Laboratory data

Measurements on MnNi2Sn (Fm-3m, Z = 4, diffraction) yield a unit cell volume of 222.5 Å³.